Computed values

compound	symmetry	case	theory	result	observed
lithium neptunium oxide (LiNpO4)	R-3m, #166	-	r2SCAN, of the electrons alone	refractive index 2.891; birefringence 1.262	-
NaI3Br3	P1, #1	-	DD-RSH-CAM with spin-orbit coupling	calculated band gap 2.6 eV	-
La2Yb2Sb3	I-4	-	r²SCAN	energy above competing phases 19 meV/atom; states at Fermi level 0.67 per eV per atom	-
HgNiAs2O7	C2/c	-	PBE+U	largest spin moment on one atom 1.810 μB	-
tantalum vanadium bromide (TaVBr6)	P-31m, #162	-	r2SCAN+rVV10	density 5.21 g/cm³; energy above competing phases 22 meV/atom; cohesive energy 3.88 eV/atom	-
Tl2InTaS4	I-42m	-	r2SCAN+rVV10	magnetic moment 0.0 μB per atom	-
tungsten(V) oxytrichloride	Imm2, #44	-	r2SCAN+D4	formation energy -1.5 eV per atom	WOCl3 (phase not stated): formation enthalpy -694.1 kJ/mol (single crystal)
cesium lead oxide (Cs2Pb2O3)	R-3m, #166	-	a calculation of effective masses (r2SCAN on HSE06's structure, without spin-orbit coupling)	mean hole mass in r2SCAN 0.40 mₑ; density-of-states mass of the electrons 0.75 mₑ; electron mass in the lightest direction 0.42 mₑ; electron mass in the heaviest direction 0.60 mₑ; electrons' distance to the next band at their edge 0.00 eV; density-of-states mass of the holes 0.37 mₑ	-
tau-Ni20Ti3B6	-	-	r²SCAN	volume 10 Å³ per atom	-
thorium platinum boride (ThPt3B)	P4mm, #99	(001) slab	r2SCAN+rVV10	surface energy 1.6 J/m²	-
wurtzite ZnS	P63mc	-	PET-OMat-S (machine-learned potential)	lowest optical phonon at the zone centre (negative if imaginary) 75.12 cm⁻¹; mean lattice thermal conductivity at 300 K 32.49 W/(m K); lattice thermal conductivity across the c axis at 300 K 32.47 W/(m K); lattice thermal conductivity along the c axis at 300 K 32.54 W/(m K); mean lattice thermal conductivity at 300 K with a single isotope of each element 35.75 W/(m K)	ZnS (cubic, F-43m): thermal conductivity 27 W/(m K) (single crystal, undoped); ZnS (phase not stated): thermal conductivity 27 W/(m K) (grade ZnS(m)); ZnS (wurtzite, P63mc): thermal conductivity 27 W/(m K) (in the basal plane)
cooperite (platinum monosulfide)	-	(001) plane strained biaxially by -4.5%	r2SCAN+rVV10	volume 18 Å³ per atom	unstrained PtS (P42/mmc): volume 18.36 Å³/atom (diffraction)